Pt2Ni2CoRu3 (space group I4mm)
functional: r²SCAN
volume: 13.0 Å^3/atom

Y3Sc3Ga2N8 (space group R3m)
functional: r²SCAN
volume: 12.1 Å^3/atom

Sc6SbS5 (space group C2/m)
functional: r²SCAN
volume: 19.0 Å^3/atom

YB6 (yttrium hexaboride) (space group Pm-3m)
functional: r²SCAN
volume: 9.8 Å^3/atom

Ba2Ag3InSb4 (space group P-4m2)
functional: r2SCAN+rVV10
volume: 28.1 Å^3/atom

LiCuInAlTe3S (space group P1)
functional: HSE06
volume: 27.4 Å^3/atom

RuPtP (space group F-43m)
functional: r2SCAN+SOC
volume: 14.4 Å^3/atom

K3BiAs6Se12 (space group P-3)
functional: r2SCAN+rVV10
volume: 28.5 Å^3/atom

Cu2CdSnSe4 (copper cadmium tin selenide) (space group Pmm2)
functional: GGA-PBEsol
volume: 24.2 Å^3/atom
experiment: Cu2CdSnSe4 (I-42m): volume = 24.26 Å³/atom (diffraction)

Cu3CrF8 (space group C2)
functional: r2SCAN+U
volume: 12.9 Å^3/atom

RbAu (rubidium auride) (space group Fm-3m)
functional: r2SCANh
volume: 42.5 Å^3/atom
experiment: RbAu (Pm-3m): volume = 34.64 Å³/atom (diffraction)

α-zirconium monosilicide
functional: HSE06
volume: 17.5 Å^3/atom
experiment: volume = 17.41 Å³/atom (diffraction)

K4PdP2S8 (space group P-1)
functional: r2SCAN+rVV10
volume: 25.3 Å^3/atom

BaCaZr2O6 (space group I4mm)
functional: r2SCAN+rVV10
volume: 14.5 Å^3/atom

CaIn2I2Br2 (space group C2/m)
functional: r2SCAN+rVV10
volume: 37.1 Å^3/atom

Ho7FeI12 (space group R-3)
functional: r2SCAN+rVV10
volume: 35.6 Å^3/atom
experiment: volume = 35.89 Å³/atom (293 K, diffraction)

TaCo4 (space group I4/m)
functional: MACE-MPA-0 (machine-learned potential)
remark: doubtful: it relaxed to a cell whose proportions differ from the given one's by over 8%
volume: 12.0 Å^3/atom

Cs3Rb2AgSb2 (space group R-3m)
functional: SevenNet-0+D3(BJ) (machine-learned potential)
volume: 43.0 Å^3/atom

Hf4Mo2GaC5 (space group P6_3/mmc)
functional: r²SCAN
volume: 12.7 Å^3/atom

Hf3Zr2 (space group Cmcm)
functional: r²SCAN
volume: 22.8 Å^3/atom

Y3RhPt2Al2Sn (space group Amm2)
functional: r²SCAN
volume: 20.2 Å^3/atom

MnCo3Al2 (space group P4/mmm)
functional: r²SCAN
volume: 11.5 Å^3/atom

Nb2Mn12P7 (space group P-6)
functional: r²SCAN
volume: 12.6 Å^3/atom

NaYSeTe (space group R3m)
functional: r²SCAN
volume: 28.5 Å^3/atom